Computed values

r2SCAN+U gives Ca5Mn4O9 [Cm] (remark: without LO-TO splitting) a top zone-centre optical mode of 540 cm^-1.
r²SCAN gives Cs8Ga5H15 [Fd-3] (remark: has imaginary modes; without LO-TO splitting) a top zone-centre optical mode of 1677 cm^-1.
HSE predicts that AlGa3Sb4 [Amm2] (under uniaxial strain of +2.4% in the [001] direction, other dimensions fixed) (remark: without LO-TO splitting) has a top zone-centre optical mode of 320 cm^-1.
GGA-PBEsol predicts that InLi5O4 [C2/m] (remark: without LO-TO splitting) has a top zone-centre optical mode of 631 cm^-1.
SevenNet-0 (machine-learned potential) gives FPdSe2 [C2221] (remark: without LO-TO splitting) a top zone-centre optical mode of 241 cm^-1.
r²SCAN predicts that ZnCr2O7 [P21] (remark: without LO-TO splitting) has a top zone-centre optical mode of 1079 cm^-1.
r²SCAN gives Ag2Rh2S6Ti [C2/m] (remark: has imaginary modes; without LO-TO splitting) a top zone-centre optical mode of 336 cm^-1.
r2SCAN+U predicts that La2CoCrO6 [P21/c] (remark: without LO-TO splitting) has a top zone-centre optical mode of 692 cm^-1.
PET-OMat-S (machine-learned potential) predicts that Ru6Pd5Ni [Immm] (remark: without LO-TO splitting) has a top zone-centre optical mode of 216 cm^-1.
PET-OMat-S (machine-learned potential) predicts that CdHg2Te4Zn [P-4m2] (under biaxial strain of -1% in the (110) plane) (remark: without LO-TO splitting) has a top zone-centre optical mode of 164 cm^-1.
rVV10 predicts that HfS6Sn2 [P-31m] (remark: without LO-TO splitting) has a top zone-centre optical mode of 314 cm^-1.
GGA-PBEsol predicts that In2S8Zn5 [I-4m2] (remark: without LO-TO splitting) has a top zone-centre optical mode of 337 cm^-1.
r2SCAN+rVV10 predicts that HfS4Ti [P2/m] (remark: without LO-TO splitting) has a top zone-centre optical mode of 350 cm^-1.
r²SCAN gives tetragonal Na3PS4 [P-421c] (remark: without LO-TO splitting) a top zone-centre optical mode of 560 cm^-1. When Na3PS4 (P-421c) is measured, the highest zone-centre phonon is 570 cm⁻¹ (powder, 100 K, Raman).
LDA predicts that Co2FeNi9 [P4/mmm] (remark: without LO-TO splitting) has a top zone-centre optical mode of 299 cm^-1.
rVV10 gives BrHIY [P63mc] (at a pressure of 3 GPa) (remark: without LO-TO splitting) a top zone-centre optical mode of 1061 cm^-1.
PET-OMAD-S+D3(BJ) (machine-learned potential) predicts that Hf2S7Se3Zr3 [P3m1] (remark: without LO-TO splitting) has a top zone-centre optical mode of 351 cm^-1.
GGA-PBEsol predicts that CoScZnZr [P4mm] (remark: without LO-TO splitting) has a top zone-centre optical mode of 239 cm^-1.
MACE-MPA-0+D3(BJ) (machine-learned potential) gives IrLiS2 [P-3m1] (remark: without LO-TO splitting) a top zone-centre optical mode of 332 cm^-1.
r2SCAN+rVV10 gives Hf2S6Ti [C2/m] (remark: without LO-TO splitting) a top zone-centre optical mode of 347 cm^-1.
r²SCAN gives CuK4O2RbSe [P4/mmm] (remark: without LO-TO splitting) a top zone-centre optical mode of 639 cm^-1.
SevenNet-l3i5 (machine-learned potential) gives W5Ir [Cmmm] (remark: without LO-TO splitting) a top zone-centre optical mode of 200 cm^-1.
HSE gives HfZnZr [I4mm] (remark: without LO-TO splitting) a top zone-centre optical mode of 194 cm^-1.
PET-MAD-S 1.6 (machine-learned potential) predicts that GaIrRhTi [I-4m2] (remark: without LO-TO splitting) has a top zone-centre optical mode of 260 cm^-1.